Simulation summary

Ni2Sn2Sb (P21/m) | DFT (r2SCAN) | atomic volume: 19 Å^3/atom
Ti2Nb2MoNi (#99) | DFT-PBEsol | atomic volume: 15 Å^3/atom
LiZnN (F-43m) | HSEsol | atomic volume: 9 Å^3/atom [experimental value: volume 9.67 Å³/atom (diffraction)]
Cs2K12Se7 (#174) | r²SCAN+rVV10 | atomic volume: 35 Å^3/atom
Mg2HfGeO6 (#14), spin polarisation off | DFT (r2SCAN) | atomic volume: 12 Å^3/atom
BaMg3Pt2 (#12) | DFT (r2SCAN) | atomic volume: 23 Å^3/atom
Cs4SiI3 (#217) | SCAN | atomic volume: 54 Å^3/atom
KCdScTe3 (Cmcm) | r²SCAN+rVV10 | atomic volume: 32 Å^3/atom
Y4Pd15Bi (#123) | DFT (r2SCAN) | atomic volume: 17 Å^3/atom
BaPt3As (#63) | DFT-PBEsol | atomic volume: 20 Å^3/atom
C17H12ClNO2 (P-1) | r²SCAN+rVV10 | atomic volume: 10 Å^3/atom
K2AgSb (#63) | PET-OMat-S+D3(BJ) (machine-learned potential) | atomic volume: 33 Å^3/atom [experimental value: K2AgSb (C2221): volume 33.97 Å³/atom (diffraction)]
HfFe2Al (#225), ε_[110] = -1%, uniaxial | SevenNet-0 (machine-learned potential) | atomic volume: 14 Å^3/atom
Cs2CO3 (cesium carbonate) (#14) | optB86b-vdW | atomic volume: 21 Å^3/atom [experimental value: volume 21.21 Å³/atom (diffraction)]
Y4AuPSe2 (#10) | DFT (r2SCAN) | atomic volume: 24 Å^3/atom
Ca2MgO3 (#36) | DFT (r2SCAN) | atomic volume: 13 Å^3/atom
SnTa2O6 (#157) | DFT (r2SCAN) | atomic volume: 14 Å^3/atom [experimental value: SnTa2O6 (Cc): volume 12.85 Å³/atom (diffraction)]
Pd2Pb3 (#194) | DFT-PBEsol | atomic volume: 23 Å^3/atom
TiTaNb (#42) | DFT (r2SCAN) | atomic volume: 18 Å^3/atom
K3NpSb2Se6 (#12) | r²SCAN+rVV10 | atomic volume: 29 Å^3/atom
Zn3MoO6 (#148) | DFT-PBEsol | atomic volume: 11 Å^3/atom
chalcopyrite AGSe | r²SCAN+rVV10 | atomic volume: 24 Å^3/atom [experimental value: volume 24.42 Å³/atom (diffraction)]
HfSn2 (Cmcm), -2.25% biaxial strain in the (001) plane | DFT (r2SCAN) | atomic volume: 22 Å^3/atom
NaGaCr4S8 (F-43m) | DFT (r2SCAN) | atomic volume: 19 Å^3/atom
Sc2HfIn3 (#123) | DFT (r2SCAN) | atomic volume: 22 Å^3/atom
Na6Ba2Mg (#12) | DFT (r2SCAN) | atomic volume: 42 Å^3/atom
LiCaAlF6 (P-31c) | HSE06+D3 | atomic volume: 11 Å^3/atom [experimental value: volume 11.57 Å³/atom (diffraction)]
ZnSnN2 (zinc tin nitride) (#166) | DFT-PBEsol | atomic volume: 11 Å^3/atom
SrY4S5 (#12) | DFT (r2SCAN) | atomic volume: 22 Å^3/atom
La8CSe4S3 (#166) | r²SCAN+rVV10 | atomic volume: 26 Å^3/atom
BePo (beryllium polonide) (#216) | HSE06+D3 | atomic volume: 24 Å^3/atom
TiNb (P-3m1), 4 + 4 superlattice | PET-MAD-S 1.6 (machine-learned potential) | atomic volume: 18 Å^3/atom